Simulation summary

We ran rVV10 on Co2CrSe4 in P-42m (fixed Co2CrS4 cell) and found that its softest optical mode frequency at q = 0 (negative if unstable) is 67.19 1/cm.
We ran r2SCAN+U on AcNpTiO6 in P312 and found that its EFG Vzz (O) is 1.58 ×10²¹ V/m², its EFG asymmetry parameter η at the O site is 0.58, its magnitude of e²qQ/h at the O site is 0.976 MHz and its maximum oxygen nuclear quadrupole resonance (NQR) frequency is 0.277 MHz.
When KNaCoO3 in C2/c is calculated with r2SCAN+U, the nearest-neighbour Co–O distance is 1.73 Å, the nearest-neighbour Na–O distance is 2.28 Å and the nearest-neighbour K–O distance is 2.68 Å.
We ran LDA on Pt4Pd4MgCd in C2/m and found that its N(E) within ~0.4 eV of EF is 1.047 states/eV per atom.
We ran HISS on SrPtNi in Imma and found that its N(E) within ~0.2 eV of EF is 0.362 states/eV per atom.
When FeB in I41/amd is calculated with r²SCAN, the highest magnetic moment on any atom is 2.19 μB, the Js is 1.52 T, the Fermi-level spin polarization magnitude is 39 % and the energy gain of the FM state over the most stable alternative spin configuration is 29 meV per magnetic atom. In experiments on FeB (Pnma), the ordered moment is 1.1 μB (for Fe, 4 K, magnetisation) and the saturation moment per atom is 0.56 μB (extrapolated to 0 K).
We ran r2SCAN+rVV10 on Cu2C4N2H4SI2 in P-1 and found that its energy offset between the first and second valence bands is 0.07 eV.
We ran r2SCAN+rVV10 on amorphous Hf91Sc9 oxynitride with 29% N (remark: a learned potential made the glass) and found that its mass density (ρ) is 9.403 g/cm3, its Young's modulus (Y) is 166.370 GPa, its mean coordination of the cations is 6.035, its mean bond distance is 2.128 Å and its formation energy relative to the pure elements is -3.111 eV/atom.
When cubic carnegieite NaAlSiO4 is calculated with HSE06, the theoretical electronic band gap is 6.31 eV.
We ran r2SCAN+rVV10 on chromium germanium carbide MAX phase and found that its spin magnetic moment of Cr is 1.98 μB.
When Y6Al2N in Fm-3m is calculated with r²SCAN, the shear modulus is 45 GPa and the Young's modulus (Y) is 109 GPa.
When RbNiTc2O8 in C2/m is calculated with r2SCAN+U, the Rb 4p electron count per atom (filled states) is 6.0, the occupied Rb 4p band center relative to the Fermi level is -11.27 eV, the Ni 3d electron count per atom (filled states) is 8.2, the occupied Ni 3d band center relative to the Fermi level is -4.54 eV, the Tc 4d electron count per atom (filled states) is 4.3 and the occupied Tc 4d band center relative to the Fermi level is -7.30 eV.